Calculated properties

Calculations on LaAgCdSb2 (space group P3m1) (+1.5% shear strain between [11-20] and [1-100]) with HSE yield a lowest optical phonon at the zone centre (negative if imaginary) of 45.20 cm⁻¹.

Calculations on As₄Se₃ (tetraarsenic triselenide) (space group R-3m, rhombohedral) (under 6 GPa) with vdW-DF3-opt1 yield a lowest optical phonon at the zone centre (negative if imaginary) of 59.33 cm⁻¹.

Calculations on AgCuMnSiTe4 (space group I-4) with r²SCAN yield a lowest optical phonon at the zone centre (negative if imaginary) of 39.78 cm⁻¹.

Calculations on MoN (molybdenum mononitride) (space group P6₃/mmc, hexagonal) (biaxial ε∥ = +2.4%, (10-10) plane) with HISS yield a lowest optical phonon at the zone centre (negative if imaginary) of 114.3 cm⁻¹.

Calculations on KNa₂BiBr₆ (space group R3, rhombohedral) (biaxial ε∥ = +0.8%, (0001) plane) with HISS yield a lowest optical phonon at the zone centre (negative if imaginary) of 43.73 cm⁻¹.

Calculations on CsCdSb (space group P4/nmm, tetragonal) (lattice fixed to that of CsCdAs) with PET-MAD-S 1.6 (machine-learned potential) yield a lowest optical phonon at the zone centre (negative if imaginary) of 45.26 cm⁻¹.

With r²SCAN, we obtain for Mn₂CoGe (space group F-43m, cubic) (shear strain of +1.5% between the [110] and [001] directions) (remark: doubtful: the run may have ended in a false, metastable or unconverged electronic or spin state) a lowest optical phonon at the zone centre (negative if imaginary) of 146.7 cm⁻¹.

With PET-OMat-S (machine-learned potential), we obtain for TiRhAl₂ (space group P4mm, tetragonal) a lowest optical phonon at the zone centre (negative if imaginary) of 166.1 cm⁻¹.

Calculations on CoAg3C6N6 (space group P-31m) with DFT-LDA (remark: doubtful: it relaxed to a cell whose proportions differ from the given one's by over 8%) yield a lowest optical phonon at the zone centre (negative if imaginary) of 54.72 cm⁻¹, a mean electronic relative permittivity of 3.991, a long-wavelength refractive index (mean over directions) of 1.998 and a birefringence (extraordinary less ordinary index) of 0.164.

With PET-OMAD-S+D3(BJ) (machine-learned potential), we obtain for In₂Ga₄NP₄As (space group P1, triclinic) (+1% biaxial strain in (100), no Poisson relaxation) a lowest optical phonon at the zone centre (negative if imaginary) of 61.55 cm⁻¹.

With HSE, we obtain for MgYIr₂Ga₂ (space group P-3m1, trigonal) (biaxial ε∥ = +1%, (0001) plane) a lowest optical phonon at the zone centre (negative if imaginary) of 76.34 cm⁻¹.

With SevenNet-l3i5 (machine-learned potential), we obtain for Pb₅CdS₃Te₃ (space group P3m1, trigonal) a lowest optical phonon at the zone centre (negative if imaginary) of -40.40 cm⁻¹.

With r2SCAN+rVV10, we obtain for WZr2S3Se3 (space group P3m1) a lowest optical phonon at the zone centre (negative if imaginary) of 23.63 cm⁻¹.

Calculations on Ga₂AlBN₄ (space group P-42m, tetragonal) with DFT-LDA yield a lowest optical phonon at the zone centre (negative if imaginary) of 205.0 cm⁻¹.

With r²SCAN, we obtain for BaB2PbO6 (space group R-3) a lowest optical phonon at the zone centre (negative if imaginary) of 79.12 cm⁻¹, a mean electronic relative permittivity of 3.550, a long-wavelength refractive index (mean over directions) of 1.884 and a birefringence (extraordinary less ordinary index) of -0.203.

With DFT-LDA, we obtain for NiGe (nickel germanide) (space group P4/nmm, tetragonal) a lowest optical phonon at the zone centre (negative if imaginary) of 124.4 cm⁻¹.

With GGA-PBEsol, we obtain for Co₂NiAl₃ (space group C2/m, monoclinic) (-4.5% biaxial strain in (001), no Poisson relaxation) a lowest optical phonon at the zone centre (negative if imaginary) of 198.4 cm⁻¹.

Calculations on TlHCl₂ (space group R-3m, rhombohedral) with r²SCAN yield a lowest optical phonon at the zone centre (negative if imaginary) of -36.54 cm⁻¹, a mean electronic relative permittivity of 2.682, a long-wavelength refractive index (mean over directions) of 1.638 and a birefringence (extraordinary less ordinary index) of 0.093.

With GGA-PBEsol, we obtain for normal spinel magnesium aluminate (biaxial ε∥ = -1.6%, (111) plane) a lowest optical phonon at the zone centre (negative if imaginary) of 247.0 cm⁻¹, a mean lattice thermal conductivity at 300 K of 38.79 W/(m K), a lattice thermal conductivity across the c axis at 300 K of 38.45 W/(m K), a lattice thermal conductivity along the c axis at 300 K of 39.47 W/(m K) and a mean lattice thermal conductivity at 300 K with a single isotope of each element of 39.28 W/(m K). When unstrained MgAl2O4 (Fd-3m) is measured, the thermal conductivity is 19 W/(m K) (295 K). When unstrained MgAl2O4 (spinel, Fd-3m) is measured, the thermal conductivity is 0.15 W/(cm K) (single crystal, 298 K).

Calculations on NaGaIn₂Cl₆ (space group R-3, rhombohedral) with GGA-PBEsol yield a lowest optical phonon at the zone centre (negative if imaginary) of 44.00 cm⁻¹, a mean electronic relative permittivity of 4.032, a long-wavelength refractive index (mean over directions) of 2.008 and a birefringence (extraordinary less ordinary index) of 0.062.

Calculations on Y₂MnRe₃Al₄C₂ (space group Fmmm, orthorhombic) with r²SCAN yield a lowest optical phonon at the zone centre (negative if imaginary) of 43.88 cm⁻¹.

With HSE, we obtain for RbAsCl₃F (space group P1, triclinic) a lowest optical phonon at the zone centre (negative if imaginary) of 39.10 cm⁻¹.

Calculations on C₅H₄N₂O₂ (space group P2₁/m, monoclinic) with rVV10 yield a lowest optical phonon at the zone centre (negative if imaginary) of 41.98 cm⁻¹.

Calculations on CeIrCoO₆ (space group P312, trigonal) with MACE-MPA-0 (machine-learned potential) yield a lowest optical phonon at the zone centre (negative if imaginary) of 119.0 cm⁻¹.

Calculations on HfSnS₄ (space group P3m1, trigonal) (+1.5% uniaxial deformation along [1-100]) with PET-OMat-S+D3(BJ) (machine-learned potential) yield a lowest optical phonon at the zone centre (negative if imaginary) of 17.33 cm⁻¹.

Calculations on LiYCl₄ (space group C2/m, monoclinic) with PET-MAD-S 1.6+D3(BJ) (machine-learned potential) yield a lowest optical phonon at the zone centre (negative if imaginary) of 69.66 cm⁻¹.

With PET-OMat-S (machine-learned potential), we obtain for Ta6GeSi2 (space group P-62m) a lowest optical phonon at the zone centre (negative if imaginary) of -44.25 cm⁻¹.

With SevenNet-0 (machine-learned potential), we obtain for Hf₂TiRu₃Fe₃Ge₃ (space group Imm2, orthorhombic) a lowest optical phonon at the zone centre (negative if imaginary) of 41.65 cm⁻¹.

With rVV10, we obtain for hexagonal gallium telluride (+1.2% uniaxial deformation along [1-100]) a lowest optical phonon at the zone centre (negative if imaginary) of 16.56 cm⁻¹.

With r2SCAN+D3(BJ), we obtain for Mn₂F₃I (space group Cm, monoclinic) (remark: not the ground state) a lowest optical phonon at the zone centre (negative if imaginary) of -43.80 cm⁻¹.

Calculations on BaHOI (space group P63mc) with r2SCAN+D3(BJ) yield a lowest optical phonon at the zone centre (negative if imaginary) of 18.66 cm⁻¹, a mean electronic relative permittivity of 3.220, a long-wavelength refractive index (mean over directions) of 1.794 and a birefringence (extraordinary less ordinary index) of 0.024.

With GGA-PBEsol, we obtain for AuFe₂Zn (space group P4/mmm, tetragonal) a lowest optical phonon at the zone centre (negative if imaginary) of 123.5 cm⁻¹.